Calculated properties

M'-YTaO4 [P2/c], Sn substituting for Ta, 1 in 4 | DFT-HSE06 | calculated largest gap near EF: 4.867 eV | calculated HOMO-LUMO energy gap ΔEHL: 0.303 eV | net spin magnetisation per cell: 1 Bohr magnetons | maximum site-projected spin moment: 0.311 Bohr magnetons [experiment: YTaO4 (P2/c): optical gap = 5.1 eV (at an unstated temperature, from absorption and luminescence, on a powder)]